We ran HISS on Sn2Si3 [I-4m2] and found that its calculated maximum bandgap in the neighbourhood of the Fermi energy is 0.786 eV and its calculated highest occupied to lowest unoccupied eigenvalue gap is 0.786 eV. When Ti2In [P6_3/mmc] is calculated with DFT (PBEsol), the lowest Γ-point phonon frequency excluding acoustic modes (imaginary reported as negative) is 46.80 cm-1. When SrFeRhO6 [P312] is calculated with r²SCAN+U, the average Sr Bader charge is 1.71 e, the average Fe Bader charge is 2.00 e, the average Rh Bader charge is 1.87 e and the average O Bader charge is -0.93 e. When Rb3TlO3 [P2_1/c] is calculated with r²SCAN+rVV10, the volume is 22.3 Å³ per atom. When BeZnCd4S6 [Cm] is calculated with DFT (r2SCAN), the lowest Γ-point phonon frequency excluding acoustic modes (imaginary reported as negative) is 51.22 cm-1, the ε∞ (isotropic average) is 5.388 and the static refractive index n(0) averaged over directions is 2.321. We ran derived from diffusion Monte Carlo on cohesion (with LDA's fixed nodes) and from the RPA on formation and cohesion (on r²SCAN's orbitals) on Mg6SeS5 [C2/m] and found that its RPA underbinding in the cohesive energy is 0.17 eV per atom. We ran r²SCAN+rVV10 on CuSeO3 (copper selenite) [C2/m] and found that its C44 is 22.0 GPa, its C55 is 21.3 GPa, its C66 is 25.4 GPa, its C15 is -5.3 GPa, its C25 is 8.2 GPa and its C35 is -3.3 GPa. When Fr2AgGaCl6 [Fm-3m] is calculated with r²SCAN+rVV10, the position of the highest-frequency peak in the chlorine NQR spectrum is 16.3 MHz. When Pt4NiAg [P4/mmm] (ferromagnetic configuration) is calculated with DFT (PBEsol), the volume is 14.5 Å³ per atom. We ran r²SCAN+rVV10 on C20H28Cd3N2O20 [P-1] and found that its volume is 9.1 Å³ per atom. When NaSrVF6 [P312] is calculated with r²SCAN+U, the width of the fully spin-polarized energy window below the VBM is 3.53 eV and the energy separation between the spin-up and spin-down conduction band minima is 1.24 eV. When NaAg3TiS4 [P-43m] is calculated with DFT (r2SCAN), the Vzz at the Na nucleus is 0.00 ×10²¹ V/m², the Vzz at the Ag nucleus is -4.45 ×10²¹ V/m², the EFG asymmetry (Ag) is 0.00, the Vzz at the Ti nucleus is 0.00 ×10²¹ V/m², the Vzz at the S nucleus is -2.79 ×10²¹ V/m² and the EFG asymmetry (S) is 0.00. When As on Si's site next to Mg on Si's site in alpha-quartz SiO2 [P3221] is calculated with hybrid DFT (HSE06) (remark: the host may rearrange around Mg_Si(0)), the pair binding energy for neutral defects (energy released on pairing) is 4.07 eV. When n-type conduction in ZnGaON [Pca2_1] is calculated with HSE06 with spin–orbit coupling, the (S²σ/τ)_max at T = 300 K is 1.9 ×10¹⁰ W/(m K² s), the (S²σ/τ)_max at T = 600 K is 5.3 ×10¹⁰ W/(m K² s) and the (S²σ/τ)_max at T = 900 K is 9.5 ×10¹⁰ W/(m K² s). We ran DFT (r2SCAN) on SrLaAgAu [Amm2] and found that its interband part of Im ε(ω) at a photon energy of 3 eV is 6.3 and its interband part of Im ε(ω) at a photon energy of 5 eV is 5.3. In the lab, Pd3Pb (Pm-3m) shows a formation enthalpy of -118.4 kJ/mol (high-temperature direct synthesis calorimetry). We ran vdW-DF-cx on Cu3Au-type Pd3Pb and found that its formation enthalpy is -0.30 eV per atom.